Simulation summary

[DFT-HSE06] O7Rb2SrTa2 in I4/mmm, no. 139: calculated minimum direct band gap = 4.15 eV, calculated band gap including spin-orbit coupling = 3.60 eV, calculated minimum direct band gap with spin-orbit coupling = 4.06 eV
[DFT-HSE06] BiO3Tm in R3c, no. 161 (remark: 4f levels left out): calculated minimum direct band gap = 4.65 eV, calculated band gap including spin-orbit coupling = 4.16 eV
[DFT-HSE06] CrNpO8Sc2 in Cmmm, no. 65: calculated minimum direct band gap = 2.48 eV
[DFT-HSE06] As2Mn2Sr in I4/mmm, no. 139: calculated minimum direct band gap = 1.38 eV
[DFT-HSE06] BrPSe2Sr4 in P2/m, no. 10: calculated minimum direct band gap = 1.54 eV, calculated band gap including spin-orbit coupling = 1.53 eV
[DFT-HSE06] Ca7NbSi2N9 in P21/m: calculated minimum direct band gap = 3.16 eV, calculated band gap including spin-orbit coupling = 3.16 eV
[DFT-HSE06] Br6SrZn2 in C2/c, no. 15: calculated minimum direct band gap = 4.71 eV, calculated band gap including spin-orbit coupling = 4.62 eV
[DFT-HSE06] Cr4GaLiS8 in F-43m, no. 216: calculated minimum direct band gap = 2.13 eV
[DFT-HSE06] MgNiNpO6 in C2/c, no. 15: calculated minimum direct band gap = 2.40 eV, calculated band gap including spin-orbit coupling = 2.07 eV
[r2SCAN+rVV10] AlAt4Au in I-4, no. 82: calculated minimum direct band gap = 1.79 eV, calculated band gap including spin-orbit coupling = 0.98 eV, calculated minimum direct band gap with spin-orbit coupling = 0.98 eV
[DFT-HSE06] nickel phosphate in P-1, no. 2: calculated minimum direct band gap = 4.11 eV [observed: Ni3(PO4)2 (P21/c): band gap = 4.74 eV (powder, diffuse reflectance)]
[DFT-HSE06] C13H14FNO6 in P-1: calculated minimum direct band gap = 3.62 eV, calculated band gap including spin-orbit coupling = 3.60 eV